First-principles data

## Rb2Cd(SeO3)2 (R-3m, #166), V(Cd) center, optimal growth conditions for forming the defect
r2SCAN with HSE06 band edges results
remark: further charges may be stable
defect formation energy of the +3 charge state for E_F at the valence band edge: 2.80 eV
defect formation energy of the +2 charge state for E_F at the valence band edge: 2.81 eV
defect formation energy of the +1 charge state for E_F at the valence band edge: 3.22 eV
defect formation energy of the 0 charge state for E_F at the valence band edge: 3.86 eV
defect formation energy of the -1 charge state for E_F at the valence band edge: 4.01 eV
defect formation energy of the -2 charge state for E_F at the valence band edge: 6.04 eV

## Mn3Ge5 (P-4n2)
DFT (r2SCAN) results
maximum magnetic moment on an individual atom: 2.94 μB
volume magnetization μ_0M: 0.00 T
abs((N_↑ − N_↓)/(N_↑ + N_↓)) at E_F: 3 %
energy of the lowest non-ferromagnetic order relative to the ferromagnetic state: -122.9 meV per magnetic atom

## La2V2B3 (C2/m, #12)
vdW-DF results
calculated energy band gap: 0.00 eV

## rutile germanium(IV) oxide, biaxially strained by +1% in the (110) plane
DFT (r2SCAN) results
cell length a: 4.429 angstrom
c-axis lattice parameter: 2.907 angstrom
calculated density: 6.095 g cm⁻³
mean nearest-neighbour distance: 1.893 angstrom
distance from germanium to the closest atom in its first coordination shell: 1.888 angstrom
longest Ge–neighbour distance in the first coordination sphere: 1.931 angstrom
experiment: unstrained GeO2 (P42/mnm): a = 4.396 Å (298 K, X-ray powder diffraction); unstrained GeO2 (tetragonal, P42/mnm): density 6.239 g/cm³ (298 K)

## CsFeTi2O6 (C2/c, #15)
r2SCAN+U results
magnetization M: 0.00 μB per atom

## Mg5Zn (Cm, #8)
DFT (r2SCAN) results
zinc electric field gradient (V_zz): 0.98 ×10²¹ V/m²
EFG asymmetry parameter η at the Zn site: 0.69
magnitude of the Zn quadrupole coupling constant: 2.90 MHz
maximum zinc nuclear quadrupole resonance (NQR) frequency: 0.807 MHz

## 2H-SnS2 (P-3m1), N on S's site
hybrid DFT (HSE06) results
acceptor level (0/-) above E_v: 1.36 eV
acceptor level (0/-) below E_c: 0.96 eV

## W4FeIr5 (P4/mmm, #123)
DFT (r2SCAN) results
DOS(E_F): 0.44 per eV per atom